Calculated properties

compound, space group, case, experiment, functional, remark, calculated band gap [eV]
open-framework silicon (Si24), -, -, "band gap = 1.3 eV (Si24, orthorhombic, direct, approximate value)", HSE06, -, 1.0
ZnSiCO, R3m, -, -, G0W0 with spin-orbit coupling, -, 3.6
WCrB, Pnma, "(001) surface, 10.6 Å film", -, r²SCAN+rVV10, -, 0.0
Rb2PbCd2Te4, C2/m, -, -, r²SCAN+rVV10, -, 1.5
Tl3Ge2Cl7, I4/mmm, -, -, HSE06, -, 1.7
zinc blende beryllium sulfide, F-43m, "(001) biaxial strain, ε∥ = +3%, ε⊥ = 0", unstrained BeS (F-43m): band gap = 5.5 eV, HSE06, -, 4.0
SrCuInTe3, P21/m, -, -, HSE06, -, 0.7
CsLi2I2Cl, Cmcm, -, -, r²SCAN+rVV10, -, 4.7
gallium niobate, C2/m, "(010) biaxial strain, ε∥ = +4.5%, ε⊥ = 0", -, DD-r²SCANH+SOC, -, 6.2
HfNbO4, I-4m2, -, -, AM05, -, 0.0
Fr2LiAlAs2, Ibam, -, -, HSE06, -, 1.7
Ac2PuO6, Pnnm, -, -, r²SCAN, -, 0.9
Ag2CuAl, P4mm, -, -, MS-B86bl, -, 0.0
ScAl6BSb8, P3m1, -, -, MGGAC, doubtful: the gap is so narrow that the bands may be crossed or inverted, 0.1
BaSnRuO6, P-31c, -, -, HSE06, -, 1.7
ordered Mg0.2Zn0.8Se(100) slab, I-4, film 13.5 angstroms in thickness, -, HSE06, -, 2.1
Ti2Se3, R-3c, -, -, PBEsol, -, 0.0
SrSc2F8, C2/m, -, -, HSE06, -, 8.1
NaSrZn2F8, I-4, -, -, r²SCAN, -, 0.0
MgCd2Hg2Te5, R3m, -, -, LC-ωPBE, "doubtful: differences from other cells or methods may come from unequal k-meshes, smearings or other settings", 6.8
erbium iodide, C2/m, -, -, HSE06, 4f levels left out, 3.6
Ca2ZnAuN, P4/mmm, -, -, r²SCAN+rVV10, -, 0.0
PbFeO3, Pm-3m, -, -, PBEsol+SOC, -, 0.0
CuAlSnSe4, I-4, -, CuAlSnSe4 (tetragonal): band gap = 1.9 eV, HSE06, -, 1.8
Ti2RhPtIn2, P-6m2, -, -, HSE06, -, 0.0
K2LaPrO4, P2/m, -, -, HSE06, 4f levels left out, 5.0
Sr2FeTiO6, Fm-3m, -, -, r²SCAN+U, -, 0.0
La11Ru3C18, R-3, -, -, r²SCAN, -, 0.0
Ge7F16, Cc, -, -, HSE06, -, 5.8
Cu0.25Ag0.75AlS2, I-42d, randomly substituted solid solution, -, HSE06, -, 3.0
CdZnSSe, R3m, using the HgZnSSe cell parameters, "Cd0.5Zn0.5S0.5Se0.5 (wurtzite, P63mc): band gap = 2.45 eV (film, 300 K, optical transmission)", HSE06, -, 2.2
Na4EuSi2Po6, C2, -, -, r²SCAN+rVV10, -, 0.4